Crystal & Space group & Case & measured & Method & Volume [A^3/atom] \\
\hline
TaNiGe & P4/nmm, tetragonal & - & - & LDA & 13.7 \\
Y5Ga2B8 & P4/mbm & - & - & r²SCAN & 14.5 \\
In3P2As & P-3m1, trigonal & under uniaxial strain of +1% in the [0001] direction & - & PET-MAD-S 1.6 (machine-learned potential) & 21.6 \\
LiNa2AgO2 & I4/mmm & - & - & MS0 & 14.4 \\
PbCdSe2 & P63mc, hexagonal & under uniaxial strain of -1.5% in the [11-20] direction & - & PET-OMAD-S (machine-learned potential) & 29.4 \\
CaCrP2O7 & P-1, triclinic & - & volume 11.85 Å³/atom (diffraction) & r2SCAN+U & 11.9 \\
C10H19Cl2N5O2 & P-1 & - & - & r2SCAN+rVV10 & 9.1 \\
Y3Ir2 & P-3m1, trigonal & - & - & r²SCAN & 23.5 \\